| Formula | Space group | System | Method | Remark | Result | experiment |
|---|---|---|---|---|---|---|
| niobium tungsten silicide (NbWSi$_{4}$) | P4/mmm | - | PBEsol | without LO-TO splitting | maximum zone-center phonon frequency (no LO-TO splitting) 407 cm^-1 | - |
| anti-CdCl2-type Cs$_{2}$O(10$\bar{1}$4) surface | - | - | r²SCAN+rVV10 | - | surface energy σ 0.2 J m⁻² | - |
| NbDySrBaO$_{6}$ | F$\bar{4}$3m | - | HSE06 | - | D$_{calc}$ 6.48 g/cc; energy above the convex hull of competing phases 38 meV per atom | - |
| potassium arsenide (KAs$_{8}$) | P$\bar{3}$m1 | - | r²SCAN, from the optical spectrum | - | plasma frequency of the Drude term 3.66 eV | - |
| ScAsSe | P4/nmm | - | r²SCAN | - | D$_{calc}$ 5.62 g/cc; energy above the convex hull of competing phases 64 meV per atom; cohesion energy 4.53 eV/atom; density of states at the Fermi energy 0.14 per eV per atom | - |
| LiHoIn2 | Fm-3m | - | r²SCAN | 4f moments left out | net magnetic moment μ 0.0 μB/atom | - |
| Sc3NiGa3Si2 | P-62m | - | r²SCAN | - | volume 16 Å³ per atom | - |
| TlInGe2Se6 | P1 | - | r²SCAN+rVV10 | - | D$_{calc}$ 5.57 g/cc; energy above the convex hull of competing phases -13 meV per atom; cohesion energy 3.39 eV/atom | - |
| Ba3NiNb2O9 | P-3m1 | - | r²SCAN+U | - | D$_{calc}$ 6.51 g/cc; energy above the convex hull of competing phases -48 meV per atom | density = 6.554 g/cm³ (1:2 ordered hexagonal perovskite, theoretical density from lattice parameters) |
| tungsten boride (WB) | P2$_{1}$3 | - | PBE | - | K$_{0}$ 287 GPa | WB (I41/amd): bulk modulus = 381 GPa (powder, radial X-ray diffraction in a diamond anvil cell to 36 GPa) |
| barium cobalt niobium oxide (Ba$_{2}$CoNbO$_{6}$) | Fm$\bar{3}$m | - | PBEsol, at 300 K with vibrations | - | vibrationally corrected PBEsol equilibrium volume at 300 K 12.42 Å³ per atom | - |
| Pd-Pt-Be compound PdPtBe | P4/mmm | element: Pd | r²SCAN | - | mean screening shift of the Pd 3d5/2 core level 0.44 eV | - |